DFT results

| formula | space group | system | functional | remark | result | experiment |
|---|---|---|---|---|---|---|
| Fe3As2 | P-6m2 | - | r²SCAN+rVV10 | - | volume 14.1 Å³ per atom | - |
| TiCoC2 | P4/nmm | - | r²SCAN | - | volume 9.2 Å³ per atom | - |
| MgRuRh6 | P4/mmm | - | r²SCAN | - | formation energy -0.12 eV per atom | - |
| ThMgZn4 | P6/mmm | - | r²SCAN | - | formation energy -0.29 eV per atom | - |
| BiInSe3 | Cmc21 | free carriers (electrons) | r²SCAN with spin–orbit coupling | The undoped crystal's own electrons and holes change the coefficient by 10 μV/K or more up to 10¹⁸ per cm³ at 900 K, and the second set's often at heavier doping and lower temperature too. Those values hang on the gap, and on giving electrons and holes the same relaxation time. r2SCAN usually makes a gap too narrow. HSE06 gives these bands a gap of 1.15 eV | Seebeck coefficient at 900 K (doping 1e+18 per cm³) -548 μV/K; Seebeck coefficient at 900 K (doping 1e+19 per cm³) -395 μV/K; Seebeck coefficient at 900 K (doping 1e+20 per cm³) -230 μV/K; Seebeck coefficient at 900 K (doping 1e+21 per cm³) -115 μV/K | - |
| 1L-GaS in contact with vanadium disulfide | - | - | r²SCAN+rVV10 | - | unrelaxed work of separation 0.253 J/m²; spacing 3.36 Å; work function of the contact 5.68 eV; change of vacuum level on adding the sheet -0.221 eV | - |
| RbNa2H3 | Immm | - | PBEsol | - | hole mass (harmonic mean over directions) 1.716 m_e; shear modulus (Hill average) 12.69 GPa; Young's modulus (Hill average) 30.69 GPa; Poisson's ratio (Hill average) 0.209; longitudinal speed of sound in a polycrystal 4.085 km/s | - |
| tetragonal TiRh | - | - | r²SCAN | - | magnetic moment 0.00 μB per atom | - |
| germanium telluride (11-20) [R3m]/InGaAs2(100) [P-4m2] [zincblende (110)] heterointerface | - | - | r²SCAN+rVV10 with HSE06 band edges | - | conduction offset (film less substrate) 0.78 eV | - |
| dinickel silicide (001) [Pnma]/ThGe(100) [Fm-3m] interface | - | - | r²SCAN+rVV10 | - | work of separation 2.95 J/m²; shortest distance across 2.37 Å; contact potential 0.90 eV | - |
| GaAl2N3 | Cmc21 | - | r²SCAN+rVV10 | - | calculated band gap 3.99 eV | GaAl2N3 (alloy, P63mc): band gap 4.87 eV (film, optical transmittance and reflectance) |
| PdCrTe4 | P2/m | - | r²SCAN+rVV10 | - | elastic constant (C46) 6.9 GPa | - |
| BaP10 | Cmc21 | substitutional Ge impurity at the P site (Ge_P), site 4a at 0 0.41 0.22, in the growth that favours it most | r²SCAN with HSE06 band edges | - | formation energy with Fermi level in mid gap 0.82 eV | - |
| PaFe2 | Fd-3m | - | r²SCAN, harmonic | - | lowest optical phonon at Γ (negative if imaginary) by r2SCAN 95 cm⁻¹; highest phonon at Γ without the LO shift by r2SCAN 297 cm⁻¹; lowest phonon among the waves that double the cell (negative if imaginary) by r2SCAN 50 cm⁻¹; most imaginary phonon (negative, or 0 if there is none) by r2SCAN 0 cm⁻¹; top of the phonon spectrum by r2SCAN 297 cm⁻¹; mean phonon frequency by r2SCAN 146 cm⁻¹ | - |
| ZrPtAl | P-62m | - | PET-OMAD-S (machine-learned potential) | - | shear modulus (Hill average) 35.39 GPa; Young's modulus (Hill average) 98.42 GPa; elastic constant C11 208.4 GPa; elastic constant C12 94.64 GPa; elastic constant C13 146.8 GPa; elastic constant C33 153.6 GPa | - |
| amorphous Zn45In39W16 oxide | - | - | r²SCAN+rVV10 | a learned potential made the glass | density 6.557 g/cm³; Young's modulus 86.256 GPa; mean coordination of the cations 5.021; mean bond length 2.045 Å; formation energy -1.820 eV/atom | - |